- WFe<sub>4</sub>Ni (space group No. 216): r²SCAN + SOC spin magnetisation 1.27 T
- CrCoNiGa (space group F-43m): r²SCAN + SOC spin magnetisation 1.00 T
- NaPbMoF<sub>6</sub> (space group No. 163): r²SCAN + SOC spin magnetisation 0.24 T
- Na<sub>4</sub>AlV<sub>3</sub>O<sub>8</sub> (space group No. 12): r²SCAN + SOC spin magnetisation 0.14 T
- Ce<sub>2</sub>Fe<sub>17</sub>N<sub>3</sub> (space group No. 166): r²SCAN + SOC spin magnetisation 1.81 T
- Ca2LaCo4Ga2 (space group C2/m): r²SCAN + SOC spin magnetisation 0.32 T
- Mg<sub>2</sub>Co<sub>3</sub>Zn (space group No. 166): r²SCAN + SOC spin magnetisation 0.57 T
- LaCo2P2 (space group P4/nmm): r²SCAN + SOC spin magnetisation 0.14 T [lab value: LaCo2P2 (I4/mmm): saturation moment per atom 0.16 μB]
- MnPd7As2Te2 (space group I4/mmm): r²SCAN + SOC spin magnetisation 0.23 T
- VFeCoGe (space group No. 216): r²SCAN + SOC spin magnetisation 0.50 T [lab value: VFeCoGe (alloy, Im-3m): saturation moment per atom 0.4481 μB (100 K, magnetization isotherm to 3 T)]
- LiMgVF<sub>6</sub> (space group No. 102): r²SCAN + SOC spin magnetisation 0.24 T
- FeCo<sub>5</sub> (space group No. 65): r²SCAN + SOC spin magnetisation 2.18 T
- LaVOTe<sub>2</sub> (space group No. 12): r²SCAN + SOC spin magnetisation 0.22 T
- TiW3Fe8 (space group P3m1): r²SCAN + SOC spin magnetisation 1.46 T
- MnZn<sub>15</sub> (space group No. 187): r²SCAN + SOC spin magnetisation 0.17 T
- CrCoNi<sub>3</sub> (space group No. 11): r²SCAN + SOC spin magnetisation 0.68 T
- VNi<sub>9</sub>Al<sub>2</sub> (space group No. 123): r²SCAN + SOC spin magnetisation 0.07 T
- VPd<sub>15</sub>Bi<sub>4</sub> (space group No. 123): r²SCAN + SOC spin magnetisation 0.08 T
- ScCo<sub>4</sub>Ge<sub>2</sub> (space group No. 136): r²SCAN + SOC spin magnetisation 0.78 T
- Fe<sub>5</sub>IrSi<sub>2</sub> (space group No. 115): r²SCAN + SOC spin magnetisation 1.45 T
- Fe<sub>6</sub>O<sub>7</sub>F<sub>5</sub> (space group No. 5): r²SCAN + SOC spin magnetisation 0.06 T
- VRh<sub>5</sub>Pt<sub>6</sub> (space group No. 71): r²SCAN + SOC spin magnetisation 0.05 T
- LaNi<sub>4</sub>Pd (space group No. 65): r²SCAN + SOC spin magnetisation 0.23 T
- CoPd<sub>5</sub>As (space group No. 123): r²SCAN + SOC spin magnetisation 0.32 T